crystal  symmetry  system  method  remark  result  observed
Rb2K2ZnBi2  R-3m  -  HSE06 hybrid DFT  -  calculated Eg 0.99 eV  -
Ca2Pt7CuP3  I-4m2  -  r2SCAN meta-GGA  -  zz component of the Ca electric-field-gradient tensor in its principal axis system 0.48 ×10²¹ V/m²; Ca quadrupolar asymmetry parameter ηQ 0.28; Ca quadrupolar coupling magnitude 0.478 MHz; highest Ca NQR frequency 0.102 MHz; zz component of the Cu electric-field-gradient tensor in its principal axis system 1.13 ×10²¹ V/m²; Cu quadrupolar asymmetry parameter ηQ 0.00  -
BaLa2Sc2O7  P4_2/mnm  -  r2SCAN meta-GGA  -  bulk modulus 142 GPa  -
Ba2FeCu3Ga10  Cm  -  GGA-PBEsol  -  DOS within ~0.4 eV of EF 0.392 states/eV per atom  -
La2Ni2Rh  Immm  -  r2SCAN meta-GGA  -  E_f -0.44 eV/atom  -
FeHfF6  Immm  -  r²SCAN+U  -  mean combined spin moment of each Fe atom and the polarization it induces 4 Bohr magnetons  -
Ca2CuNiIn4  Amm2  -  MACE-MPA-0 (machine-learned potential)  -  minimum optical phonon frequency ω_min at the Γ point (imaginary modes negative) 63.77 cm-1  -
Sc4FeIr  C2/c  -  r2SCAN meta-GGA  -  DOS at EF 0.79 per eV per atom  -
LiTl2GaI4  P2/m  -  r²SCAN+rVV10  -  avg. Bader vol. (Li) 4.6 Å³; avg. Bader vol. (Tl) 33.2 Å³; avg. Bader vol. (Ga) 23.6 Å³; avg. Bader vol. (I) 48.5 Å³  -
Y2MgGe2  P4/mbm  -  r2SCAN meta-GGA  -  Y 4d projected DOS at the Fermi level (states/eV per Y atom) 0.43; Ge 4s projected DOS at the Fermi level (states/eV per Ge atom) 0.003; Ge 4p projected DOS at the Fermi level (states/eV per Ge atom) 0.13  -
yttrium iron garnet (YIG)  -  -  revPBE+D3  -  isotropic shear modulus 66.0 GPa; isotropic modulus of elasticity E 172 GPa; isotropic Poisson's ratio 0.306; single-crystal elastic constant C11 237 GPa; single-crystal elastic constant C12 104 GPa; single-crystal elastic constant C13 104 GPa  shear modulus 78 GPa, Young's modulus 200.6 GPa (garnet, 298 K, Hill average of single-crystal stiffnesses), Poisson's ratio 0.29, C11 268 GPa (298 K, ultrasonic velocities), C12 107.7 GPa (single crystal)
Mg(ClO4)2·4H2O  C2/m  -  r²SCAN+rVV10  -  per-atom electron population of the occupied H(1s) states 0.3; barycentre of the filled part of the H 1s band referenced to the valence band edge Ev -6.61 eV; per-atom electron population of the occupied Cl(3p) states 1.4; barycentre of the filled part of the Cl 3p band referenced to the valence band edge Ev -7.24 eV; per-atom electron population of the occupied O(2p) states 4.9; barycentre of the filled part of the O 2p band referenced to the valence band edge Ev -2.89 eV  -
MgNi2In4 (10-11) surface  R-3m  11.1-Å-thick slab  PET-OMat-S (machine-learned potential)  -  surface energy per unit area 0.68 J/m^2  -
BaY2S4  Pnma  -  a fit to the RPA's screening (on r²SCAN's bands)  -  inverse screening length 1.26 Å⁻¹  -
LiNi6O6F  I4/mmm  -  r²SCAN+U  -  zz component of the Li electric-field-gradient tensor in its principal axis system -0.199 ×10²¹ V/m²; Li quadrupolar asymmetry parameter ηQ 0.00; Li quadrupolar coupling magnitude 0.193 MHz; highest Li NQR frequency 0.096 MHz; zz component of the F electric-field-gradient tensor in its principal axis system 5.40 ×10²¹ V/m²; F quadrupolar asymmetry parameter ηQ 0.01  -
1T-ZrTe2  P-3m1  -  r²SCAN+rVV10  -  Drude plasma energy ħΩ_p 1.67 eV; RMS Fermi velocity 4.07 ×10⁵ m/s; electrical resistivity times electron MFP 77.2 ×10⁻¹⁶ Ω m²; minimum plasma frequency 1.08 eV; Drude plasma energy (maximum over directions) 1.90 eV; best-axis ρλ 62.5 ×10⁻¹⁶ Ω m²  -
La2Ni4Al3Si  P-4m2  -  PET-OMat-S (machine-learned potential)  without LO-TO splitting  maximum zone-center phonon frequency (no LO-TO splitting) 320 cm-1  -
Fe2Al  C2/m  -  r2SCAN meta-GGA  -  μ0M 1.56 T; electron spin polarisation at εF -35 %  -
(NH4)2Cd(NH3)2(C2O4)Cl2  P2/c  -  r²SCAN+rVV10  -  net magnetic moment μ 0.00 μB/atom  -
K2Zn2Mo3O12  P2_1/c  -  r²SCAN+SOC  -  r2SCAN band gap with spin-orbit coupling 3.87 eV  -
SrCaSn  Pnma  (101) surface  r²SCAN+rVV10  -  surface energy per unit area 0.79 J/m^2  -
SrMg2V2O8  I4_1cd  -  r2SCAN meta-GGA  -  zz component of the Sr electric-field-gradient tensor in its principal axis system 2.12 ×10²¹ V/m²; Sr quadrupolar asymmetry parameter ηQ 0.70; Sr quadrupolar coupling magnitude 15.6 MHz; highest Sr NQR frequency 2.50 MHz; zz component of the Mg electric-field-gradient tensor in its principal axis system 0.60 ×10²¹ V/m²; Mg quadrupolar asymmetry parameter ηQ 0.93  -
Co4RhS8  C2/m  -  r2SCAN meta-GGA  metallic, and in good metals electrons carry most of the heat  bulk-to-shear modulus ratio 1.92; longitudinal acoustic velocity 5.60 km/s; speed of sound (transverse waves) 3.10 km/s; average elastic wave velocity vm 3.46 km/s; Debye characteristic temperature 413 K; minimum lattice thermal conductivity 1.1 W/m-K  -
CdBeTe2  Pmn2_1  -  HSE06 hybrid DFT  -  calculated Eg 2.30 eV  -